Y3SiN (P4/mbm) / DFT-PBEsol / computed bandgap: 0.00 eV
Al2ZnSc3 (#123) / DFT-HSE06 / lowest zone-center optical phonon frequency (negative if imaginary): 120.2 cm-1
Os(10-10)–1L-MoS2 interface / r2SCAN+rVV10 / ideal work of separation (unrelaxed): 1.865 J/m2 / interlayer distance: 2.249 Å / WF of the contact: 5.193 eV / vacuum level shift on adding the 2D layer: -0.214 eV
CuLaSe2 (#14) / DFT-r2SCAN / static ε_r: 19.1
Cr2O5 (P-1) / r2SCAN+U+rVV10 / energy above the hull (EAH): 169 meV/atom / density: 3.34 g cm⁻³
RhCr2 (#227) / DFT-PBEsol / density of electronic states g(E) within roughly 0.2 eV on either side of the Fermi level: 0.795 states/eV per atom / Voigt–Reuss–Hill shear modulus: 123.8 GPa / E_VRH: 323.3 GPa / elastic tensor component C11: 423.2 GPa / elastic tensor component C12: 203.4 GPa / elastic tensor component C44: 134.1 GPa
hexagonal BN, H_i migration, q=+1 / RPA+ on r2SCAN's orbitals (remark: this method missed its lab check) / hopping barrier within the (0 0 1) plane: 0.84 eV
ordered ScI1.5Br0.5 (#12) / r2SCAN+rVV10 / energy above the hull (EAH): 6 meV/atom / cohesive energy E_c: 3.80 eV atom⁻¹ / density: 4.72 g cm⁻³ / formation energy per atom including spin-orbit coupling: -1.409 eV atom⁻¹
RuLaGe (#129) / DFT-r2SCAN / superconducting energy gap: 0.25 meV / relative spread of the superconducting gap: 46 % / London magnetic penetration depth: 76 nm / coherence length: 170 nm / γ (with electron-phonon mass enhancement): 9.7 mJ/(K² mol of formula units) / spin-summed density of states at the Fermi energy: 0.87 per eV per atom
half-Heusler CoZrSb / PBE0 / V/N: 18.2 Å^3/atom
I-42m Zr3GeO8(101) on P-6m2 WC(11-20) / r2SCAN+rVV10 (remark: this method missed its lab check) / film material's bulk static relative permittivity normal to the interface: 24.4 / bulk-crystal electronic permittivity of the film material in the film's out-of-plane direction: 4.86
MnFeAuC (P2/m) / HSE12 / magnetic moment: 1.76 μB per atom
Sc3CoGa (P63/mmc) / MACE-MPA-0 (machine-learned potential) / Voigt–Reuss–Hill shear modulus: 40.76 GPa / E_VRH: 103.4 GPa / elastic tensor component C11: 116.7 GPa / elastic tensor component C12: 47.40 GPa / elastic tensor component C13: 51.25 GPa / elastic tensor component C33: 138.0 GPa
HfZrPt12In2 (I4/mmm) / DFT-PBEsol / computed bandgap: 0.00 eV
ZrTl2Se3 (#11) / DFT-HSE06 / computed bandgap: 1.01 eV
GaNaAs (#12), at 3 GPa / HSE12 / lowest zone-center optical phonon frequency (negative if imaginary): 84.79 cm-1
PtNiBa2O6 (#164), valence-band holes / HSE06 + SOC / Seebeck coefficient S at T = 600 K and doping concentration 1e+18 cm⁻³: 786 μV K⁻¹ / Seebeck coefficient S at T = 600 K and doping concentration 1e+19 cm⁻³: 588 μV K⁻¹ / Seebeck coefficient S at T = 600 K and doping concentration 1e+20 cm⁻³: 389 μV K⁻¹ / Seebeck coefficient S at T = 600 K and doping concentration 1e+21 cm⁻³: 189 μV K⁻¹
RbH2PO2 (#62) / DFT-r2SCAN / stiffness coefficient c44: 5.8 GPa / stiffness coefficient c55: 4.4 GPa / stiffness coefficient c66: 3.6 GPa
HfRhZn11 (C2/m) / DFT-r2SCAN / number of 5d electrons per hafnium atom in filled states: 3.7 / occupied Hf 5d band center relative to the Fermi level: -2.08 eV / number of 4d electrons per rhodium atom in filled states: 8.8 / occupied Rh 4d band center relative to the Fermi level: -2.69 eV / number of 3d electrons per zinc atom in filled states: 10 / occupied Zn 3d band center relative to the Fermi level: -7.74 eV
In2Pd5Rh (#55) / DFT-r2SCAN / average QTAIM charge of Rh: -0.25 e / average QTAIM charge of Pd: -0.29 e / average QTAIM charge of In: 0.84 e
CmTe2O5Br (I4/mmm) / r2SCAN+rVV10 / CBM effective mass: 0.71 m_e
Gd3CuSnS7 (P63) / DFT-r2SCAN / centre of gravity of the occupied Sn 5s states with respect to the top of the valence band: -8.68 eV / number of 5p electrons per tin atom in filled states: 1.9 / number of 3p electrons per sulfur atom in filled states: 4.7 / centre of gravity of the occupied S 3p states with respect to the top of the valence band: -2.61 eV
Al2Fe6N (#123) / DFT-HSE06 / highest spin magnetic moment among all atomic sites: 2.865 Bohr magnetons
ZnNa3F6 (#14) / DFT-r2SCAN / magnetisation μ_0M: 0.096 T
La3N (#193) / r2SCAN+rVV10 / formation energy from the elements: -0.73 eV atom⁻¹
Hf3Pb gate on ZrO2 / DFT-r2SCAN (remark: a learned potential made the glass; this method failed a lab check: effective work function on HfO₂) / WF_eff: 3.73 eV
ZrSeS (#156), on the r2SCAN+rVV10 structure / CAM-B3LYP / computed bandgap: 3.84 eV [expt.: ZrSeS (alloy, P-3m1): band gap = 1.32 eV (optical absorption)]
wurtzite MgTe (#186), -1% uniaxial strain along [11-20] / DFT-r2SCAN / static ε_r: 7.3 [expt.: unstrained MgTe (β, wurtzite, P63mc): static permittivity = 6.1]
UPd3Cs2Se6 (#69) / r2SCAN+rVV10 / magnetic moment: 0.17 μB per atom
PuCaLiO5 (#15) / DFT-r2SCAN / energy above the hull (EAH): 23 meV/atom / cohesive energy E_c: 5.29 eV atom⁻¹ / density: 5.59 g cm⁻³ / formation energy per atom including spin-orbit coupling: -2.726 eV atom⁻¹
Fe2YLaSi2 (#99) / DFT-r2SCAN / electric field gradient V_zz at La: -1.13 ×10²¹ V/m² / η_Q(La): 0.28 / absolute value of the nuclear quadrupole coupling constant of lanthanum: 5.65 MHz / highest zero-field quadrupole resonance frequency of the La nuclei: 1.20 MHz / electric field gradient V_zz at Y: 3.41 ×10²¹ V/m² / η_Q(Y): 0.18
Mg2La3Ca2 (#65) / DFT-r2SCAN / electric field gradient V_zz at Ca: -0.36 ×10²¹ V/m² / η_Q(Ca): 0.65 / absolute value of the nuclear quadrupole coupling constant of calcium: 0.354 MHz / highest zero-field quadrupole resonance frequency of the Ca nuclei: 0.072 MHz / electric field gradient V_zz at Mg: 0.04 ×10²¹ V/m²